Computed values

ZrIr$_{0.5}$Mn$_{0.5}$Ge (Pnma), random alloy / DFT (r2SCAN) / volume 16.9 Å³/atom
Hf$_{10}$Ga$_6$N (P$\bar{3}$1m) / DFT (r2SCAN) / volume 18.1 Å³/atom
vanadium(III) oxyfluoride (P4$_1$2$_1$2) / MACE-MPA-0 (machine-learned potential) / volume 11.5 Å³/atom
InNpVCl6 (P-31c) / r2SCAN+U / volume 31.1 Å³/atom
barium fluorotitanate (R$\bar{3}$) / DFT (r2SCAN) / volume 16.3 Å³/atom
ordered Sr$_{0.5}$Ca$_{0.5}$Pt$_3$In$_2$ (P6/mmm) / DFT-PBEsol / volume 20.2 Å³/atom
Ca$_3$LaNP$_2$ (Immm) / DFT-PBEsol / volume 23.3 Å³/atom
Cs2KTbCl6 (Fm-3m) / PET-OMat-S (machine-learned potential) / volume 36.6 Å³/atom
MgIr$_4$Zn$_2$Sn (P4/mmm) / DFT (r2SCAN) / volume 14.6 Å³/atom
ordered Cd$_{0.25}$Hg$_{0.25}$Zn$_{0.5}$Se (P$\bar{4}$2m) / MS-B86bl / volume 26.2 Å³/atom
C$_{18}$H$_{12}$ClN$_3$O$_3$ (P$\bar{1}$) / r2SCAN+D3(BJ)-ATM / volume 10.0 Å³/atom [measured: volume 10.51 Å³/atom (293 K, diffraction)]
Ba3FeS5 (Pnma) / r2SCAN+rVV10 / volume 26.7 Å³/atom [measured: volume 27.94 Å³/atom (diffraction)]
NiMn2O4 (P4122) / r2SCAN+U / volume 10.6 Å³/atom [measured: NiMn2O4 (Fd-3m): volume 10.77 Å³/atom (diffraction)]
Sr$_2$AgMg (P2$_1$/m) / DFT (r2SCAN) / volume 35.6 Å³/atom
LiNbO$_2$F$_2$ (P2$_1$) / r2SCANh / volume 11.3 Å³/atom
InAl$_4$Te$_7$ (Pmn2$_1$) / r2SCAN+rVV10 / volume 34.0 Å³/atom
LaFe$_2$Ge$_2$ (I4/mmm), -0.8% uniaxial strain along [100] / MACE-MPA-0 (machine-learned potential) / volume 17.7 Å³/atom
Si$_4$C$_3$Ge (Pmm2), +2% biaxial strain in the (001) plane / PET-MAD-S 1.6 (machine-learned potential) / volume 12.7 Å³/atom
ordered Ba$_{0.5}$Sr$_{0.5}$Sb (P$\bar{6}$2m) / r2SCAN+rVV10 / volume 40.0 Å³/atom
CsMg$_2$I$_5$ (C2) / GAM / volume 49.2 Å³/atom
PbNp2O8 (C2/m) / DFT (r2SCAN) / volume 16.1 Å³/atom
Nb$_{0.25}$W$_{0.75}$S$_2$ (R3m), random alloy / r2SCAN+rVV10 / volume 18.3 Å³/atom
LiTbS2 (R-3m) / rev-vdW-DF2 / volume 20.2 Å³/atom
KAgHgCl$_4$ (P2$_1$/m) / r2SCAN+rVV10 / volume 26.2 Å³/atom
ordered SrIr$_2$In$_{0.5}$Ga$_{1.5}$ (P$\bar{4}$m2) / DFT (r2SCAN) / volume 19.8 Å³/atom
ordered Y$_2$Hf$_{0.5}$Zr$_{1.5}$O$_7$ (R$\bar{3}$m), -1.5% biaxial strain in the (0001) plane / DFT (r2SCAN) / volume 12.8 Å³/atom
ordered AlSi$_{0.5}$Ge$_{0.5}$Te$_3$ (Cm) / rVV10 / volume 30.5 Å³/atom
NbRhAu (I4mm) / MACE-MPA-0 (machine-learned potential) / volume 16.8 Å³/atom
Ti$_{1.25}$Sc$_{3.75}$Si$_3$ (P6$_3$/mcm), random alloy / DFT (r2SCAN) / volume 18.4 Å³/atom
SrCaSn (Pnma) / DFT (r2SCAN) / volume 35.0 Å³/atom [measured: volume 35.12 Å³/atom (diffraction)]
BaCu$_2$Ga$_2$Al (Cmcm) / DFT (r2SCAN) / volume 18.7 Å³/atom
Na3AlSb2 (Ibam) / r2SCAN+rVV10 / volume 27.6 Å³/atom